First-principles data

compound; symmetry; system; measured; method; result
NiHg; Pm-3m; -; NiHg (P4/mmm): volume 13.99 Å³/atom (diffraction); DFT (r2SCAN); V/N 15.1 Å3/atom
orthorhombic Ga7As5Se2I2; Imm2, no. 44; -; -; hybrid DFT (HSE06); computed energy gap 1.61 eV
TiO2-II; Pbcn; -1% uniaxial strain along [001]; -; GFN1-xTB (tight binding); lowest q = 0 optical phonon frequency ν_opt (minus sign if imaginary) 141.5 1/cm
trigonal Li2BeC; P3m1, no. 156; -; -; DFT (r2SCAN); "crystal density 1.41 g/cm³; decomposition energy ΔE_d (compound minus competing phases) 277 meV per atom"
hexagonal LiAg; P-6m2, no. 187; -; LiAg (Pm-3m): volume 15.90 Å³/atom (diffraction); DFT (r2SCAN); V/N 16.3 Å3/atom
trigonal cadmium hydroxybromide (Cd(OH)Br); P3m1, no. 156; -; -; DD-r²SCANH with spin-orbit coupling; DD-r2SCANH minimum direct gap minus fundamental gap 0.08 eV
orthorhombic ZrScN2; Pmmn, no. 59; 2 + 2 superlattice; -; DFT (PBEsol); bulk modulus K 242 GPa
tetragonal TlPSe2S; P4_2/mnm, no. 136; -; -; r²SCAN+rVV10; magnetization M 0.00 Bohr magnetons per atom
hexagonal BaHgGe; P6_3/mmc, no. 194; -; -; DFT (r2SCAN); "spectral width of the hyperbolic region 0.00 eV; chroma √(a*² + b*²) 11; L* value 74; a* (redness/greenness) 7; CIELAB yellow-blue coordinate b* 9; solar absorption efficiency of a flat surface 52 %"
cubic ordered SrI0.5Cl1.5; Pn-3m, no. 224; -; -; hybrid DFT (HSE06); computed energy gap 5.59 eV
monoclinic YBi3Se3S3; C2/m, no. 12; -; -; hybrid DFT (HSE06); computed minimum direct energy gap 1.49 eV
tetragonal NbRu2; I4/mmm, no. 139; -; -; DFT (PBEsol); lowest q = 0 optical phonon frequency ν_opt (minus sign if imaginary) 74.55 1/cm
delafossite copper gallium oxide; -; gap: HSE06, wavelength: 290, thickness: 500; -; an independent-particle absorption spectrum (r²SCAN+rVV10, shifted to HSE06's gap); "computed blueshift of the optical absorption onset from the electronic band gap 1.93 eV; refractive index at 290 nm 2.82; double refraction for 290 nm light 0.867"
tetragonal LiBSiO4; I-4, no. 82; at 5 GPa; -; HSEsol; computed E_g^dir 9.285 eV
orthorhombic Mg2BeN2; Ibam, no. 72; -; -; hybrid DFT (HSE06); formation energy -0.79 eV/atom
TiCuAl; F-43m; -; -; SevenNet-0 (machine-learned potential); "isotropic shear modulus μ (Hill approximation) 31.75 GPa; VRH Young's modulus 86.71 GPa; elastic tensor component C11 155.2 GPa; elastic tensor component C12 83.57 GPa; elastic tensor component C44 29.31 GPa; Poisson's ratio (Voigt–Reuss–Hill average) 0.365"
triclinic P5N5Br10; P1, no. 1; -; -; r²SCAN+rVV10; computed energy gap 3.65 eV
monoclinic AgAuBr2Cl2; P2_1/c, no. 14; -; -; rev-vdW-DF2; magnetization M 0.00 Bohr magnetons per atom
La3RuSn6; Cmcm; -; -; DFT (r2SCAN); "crystal density 7.39 g/cm³; decomposition energy ΔE_d (compound minus competing phases) -4 meV per atom; E_coh 4.47 eV/atom; electronic DOS g(E_F) 0.52 per eV per atom"
YB2; P6/mmm; on the lattice of ScB2; -; DFT (PBEsol); lowest q = 0 optical phonon frequency ν_opt (minus sign if imaginary) 470.8 1/cm
VSiAs; P4/nmm; -; -; DFT (PBEsol); "electrical resistivity anisotropy ratio (max/min) 1.13; electron-phonon resistivity at 300 K along the direction of highest conductivity 25.67 μΩ-cm; resistivity of a square wire of width 8 nm at 300 K 65.9 μΩ-cm; electron mean free time in the Drude model at 300 K 44.2 fs; plasma frequency (PBEsol) 2.04 eV; electron-phonon resistivity at 77 K in the Ziman approximation 2.76 μΩ-cm"
monoclinic MgBeP2; C2, no. 5; -; -; LAK; "crystal density 2.53 g/cm³; decomposition energy ΔE_d (compound minus competing phases) 355 meV per atom; electronic DOS g(E_F) 0.11 per eV per atom"
tetragonal KPbO2F; P4/mbm, no. 127; -; -; DFT (r2SCAN); magnetization M 0.00 Bohr magnetons per atom
tetragonal PbZnS2; P-4m2, no. 115; -; -; PET-OMAD-S (machine-learned potential); formation energy -0.47 eV/atom